Computed values

## MnV2O6 (manganese metavanadate) in No. 139
r2SCAN results
largest atomic magnetic moment: 3.81 Bohr magnetons
spontaneous magnetization: 0.00 T
energy by which FM order is favored over the best competing order: -10 meV per magnetic atom

## LuScGa6N8 in No. 12
r2SCAN results
remark: doubtful: the gap is so narrow that the bands may be inverted
average electron effective mass: 0.20 m_0

## NaTlS in No. 129
r2SCAN+rVV10 results
average electron effective mass: 0.30 m_0

## hexagonal tantalum diboride, -1% biaxial strain in the (11-20) plane
PET-MAD-S 1.6 (machine-learned potential) results
lowest optical phonon frequency at Γ (imaginary shown as negative): 419.0 cm⁻¹

## kalininite (zinc thiochromite)
r2SCAN results
average electron effective mass: 0.31 m_0

## c-boron phosphide, -1.2% uniaxial strain along [111]
PET-OMat-S (machine-learned potential) results
volume: 11.6 Å3/atom
lab value: unstrained BP (F-43m): volume 11.68 Å³/atom (diffraction)

## Ir2BeSi in No. 225
r2SCAN results
formation enthalpy: -0.69 eV per atom

## KBi2CuS4 in Cmc21
PBE results
net magnetization: 0.00 Bohr magnetons per atom

## HfIrGe in P31m, no spin
r2SCAN results
volumetric mass density: 14.93 g/cm^3
cohesive energy: 6.68 eV per atom
density of states at the Fermi level: 0.448 per eV per atom

## LuAsOI in P-3m1
r2SCAN results
mh* along the heaviest direction: 3.13 m_0
VB1–VB2 splitting at the VBM: 0.67 eV
minimum interband spacing to the next-higher band over near-edge electron states: 0.96 eV
smallest separation ΔE_min to the next band for near-edge hole states: 0.57 eV
r²SCAN mean in-plane hole mass: 3.13 m_0

## Pr2Y2O4S3 in No. 38
r2SCAN results
volume: 18.2 Å3/atom

## Pd5HgP in No. 123
PBEsol results
volume: 15.3 Å3/atom

## EuOsB4 in No. 65
r2SCAN results
net magnetization: 1.05 Bohr magnetons per atom

## NbRuAgAl in I-4m2
PBEsol results
stiffness matrix element C44: 51.76 GPa

## LiCuThSe3 in No. 63
HSE06 results
theoretical Eg^dir: 2.72 eV
volumetric mass density: 5.55 g/cm^3
formation energy with respect to competing phases: 10 meV per atom

## Li7NdC2 in P4/mmm
r2SCAN+rVV10 results
remark: 4f moments left out
net magnetization: 0.00 Bohr magnetons per atom

## AsPSe3 in No. 160
r2SCAN+rVV10 with independent particles and HSE06's gap results
IPA optical dielectric constant: 33.72
polarization-dependent absorption edge shift: 0.02 eV
α at λ = 589 nm: 66.04 per μm

## Se (selenium) in No. 221, I_Se, 1 in 64
r2SCAN results
mean density of states in a window of roughly ±0.4 eV centred on EF: 0.499 states/eV per atom

## CaFe5O8 in I-4m2
r2SCAN+U results
largest atomic magnetic moment: 4.01 Bohr magnetons
spontaneous magnetization: 1.15 T
energy by which FM order is favored over the best competing order: -47 meV per magnetic atom

## KAg3Cl4 in No. 221
r2SCAN results
remark: doubtful: it includes the strain energy of another functional's geometry
ΔH_mix relative to AgCl (Fm-3m) and KCl (Fm-3m): 60.28 meV per atom

## CrFeN2 in No. 115, on the lattice of VFeN2
PBEsol results
mean density of states in a window of roughly ±0.2 eV centred on EF: 0.870 states/eV per atom
Fermi velocity averaged over the Fermi surface: 2.328 10⁵ m/s
spin polarization near EF: 11.66 %

## MnPdF4 in Pnc2
r2SCAN+U results
volume: 13.4 Å3/atom

## Co2TiGa in Fm-3m
r2SCAN, harmonic results
lowest optical phonon frequency ω_opt(Γ) in r2SCAN (< 0 if imaginary): 227 cm⁻¹
r2SCAN maximum zone-center phonon frequency without the nonanalytic correction: 290 cm⁻¹
lowest r2SCAN phonon frequency at zone-boundary points q = G/2 (negative if imaginary): 140 cm⁻¹
frequency of the most unstable phonon mode from r2SCAN (negative, or 0 if all modes are stable): 0 cm⁻¹
max. phonon freq. (r2SCAN): 328 cm⁻¹
mean vibrational frequency from the r²SCAN functional: 218 cm⁻¹

## ScP (scandium phosphide) in No. 194
rSCAN results
theoretical bandgap: 0.00 eV
lab value: ScP (Fm-3m): band gap 1.1 eV (p to d gap)

## Mn2Ni3Ge in R-3m
r2SCAN results
formation enthalpy: -0.30 eV per atom

## Mg5Ir2Pt in No. 140
r2SCAN results
net magnetization: 0.00 Bohr magnetons per atom

## Rb2Ba3Cu2Sb2S10 in C2/m
r2SCAN+rVV10 results
theoretical bandgap: 1.50 eV

## LaYTe3 in Cmcm, start: r²SCAN
G0W0 from r2SCAN results
minimum direct G0W0 band gap (r2SCAN starting point): 1.43 eV
difference between the direct and fundamental band gaps (G0W0 from r2SCAN): 0.36 eV

## tetragonal germanium dioxide
LDA results
volume: 9.4 Å3/atom
lab value: volume 9.20 Å³/atom (diffraction)

## Mg3Rh in No. 12
r2SCAN results
volume: 17.9 Å3/atom
lab value: Mg3Rh (P63cm): volume 18.62 Å³/atom (diffraction)

## KTcO3 in Pm-3m
PBEsol results
formation enthalpy: -1.72 eV per atom

## V in Im-3m, +0.5% biaxial strain in the (001) plane
PBEsol results
in-plane ρ0 × λ (⊥ c): 3.406 10⁻¹⁶ Ω m²
(ρλ)_c: 3.351 10⁻¹⁶ Ω m²
energy relative to the unstrained structure: 0.457 meV per atom
half-trace of the in-plane stress tensor (compression negative): 1.221 GPa